crystal  symmetry  case  observed  functional  remark  result
BiNiO$_{6}$Re  Pna2$_{1}$  -  -  r2SCAN+U  -  magnetic moment per atom 0.0 μ_B/atom
AgBi$_{2}$NaS$_{4}$  R$\bar{3}$m  -  -  PBEsol, harmonic  -  maximum lattice vibrational frequency at the PBEsol level 265 cm-1; PBEsol minimum phonon frequency ω$_{min}$ (negative if imaginary, otherwise set to 0) 0 cm-1; lowest Γ-point optical phonon frequency (PBEsol, negative if imaginary) 34 cm-1; Ag-projected mean phonon frequency from PBEsol 70 cm-1; DFT-PBEsol per-axis ⟨u²⟩^(1/2) of Ag at T = 298 K 0.133 angstrom; DFT-PBEsol per-axis ⟨u²⟩^(1/2) of Ag at T = 0 K 0.0494 angstrom
lithium niobite (LiNbO$_{2}$)  -  -0.75% biaxial strain in the (0001) plane  -  PET-MAD-S 1.6 (machine-learned potential)  -  strain energy 1.546 meV/atom; mean in-plane normal stress in the tension-positive convention -3.502 GPa
NbSe2  R-3m  sheet, 3 layers  -  PBE+D3(BJ)  -  cleavage energy 0.6 J/m2
Y3CuAu2  P-3m1  -  -  PET-OMAD-S (machine-learned potential)  -  cell volume per atom 22 Å^3/atom
2H-tin disulfide  -  -  C33 39 GPa (2H (also labelled 1T), trigonal berndtite, single crystal, 295 K, rho*v_L^2 from time-domain Brillouin scattering velocity)  PBE+D3(BJ)  -  elastic stiffness c33 29.82 GPa; elastic stiffness c44 11.32 GPa; Hill-averaged Poisson ratio 0.233
GaP, doped with 10^19 cm⁻³ Zn, grown at 900 °C with anion share 0.33 and 10^−1 bar of hydrogen, annealed at 475 °C  -  -  -  VASP (PBEsol with hybrid band edges)  -  log₁₀(p/cm⁻³) 18.93; log10 of the solubility limit in cm⁻³ 19.48; supersaturation of the dopant -0.115 eV
AgAu$_{2}$Sn  P$\bar{6}$m2  -  -  PET-OMat-S (machine-learned potential)  -  elastic stiffness c11 73.23 GPa; elastic stiffness c12 73.29 GPa; elastic stiffness c13 65.51 GPa; elastic stiffness c33 137.3 GPa; elastic stiffness c44 22.40 GPa
GeLi$_{2}$S$_{4}$Sn  I$\bar{4}$2m  -  -  r2SCAN+rVV10, averaged at 300 K  -  avg. m$_{h}$* 0.74 m_0
Bi$_{2}$Sb$_{2}$Se$_{3}$Te$_{3}$  Cm  sheet, 1 layer  -  SevenNet-l3i5+D3(BJ) (machine-learned potential)  -  cleavage energy 0.4 J/m2
zinc blende ZnS  -  -  band gap 3.8 eV (sphalerite, p-type)  PBE  -  theoretical band-gap energy 2.2 eV
Ba$_{2}$MoO$_{6}$Ta  Fm$\bar{3}$m  -  -  r2SCAN+U  -  crystal density 7.71 g/cc; formation energy with respect to competing phases -80 meV/atom
Na2Te  Fm-3m  -  -  PBEsol  -  elastic stiffness c44 12.24 GPa; Hill-averaged Poisson ratio 0.260; longitudinal acoustic velocity (polycrystalline average) 3.434 km s⁻¹; polycrystalline shear wave velocity 1.956 km s⁻¹; θ$_{D}$^el 204.3 K
thorium monotelluride (ThTe)  Fm$\bar{3}$m  -  -  r2SCAN+rVV10  -  fraction of incident solar radiation absorbed by a flat surface 38 %; LSPR quality factor −ε′/ε″ (λ = 532 nm) 0.00; reflectance R at λ = 532 nm 32 %; visible light transmittance of a film 10 nm thick 58 %
FSbScY  I4/mmm  -  -  r2SCAN+rVV10  the magnetic order is undecided  site magnetic moment (max.) 0.45 μB; magnetic polarization J 0.08 T; unsigned degree of spin polarisation at E$_{F}$ 55 %; E(lowest non-FM order) − E(FM) -0.2 meV per magnetic atom
AgLi$_{2}$Pd  I4/mmm  -  -  PBE  -  crystal density 6.43 g/cc; formation energy with respect to competing phases -14 meV/atom; cohesive energy per atom 2.71 eV per atom; total density of states (TDOS) at E$_{F}$ 0.24 per eV per atom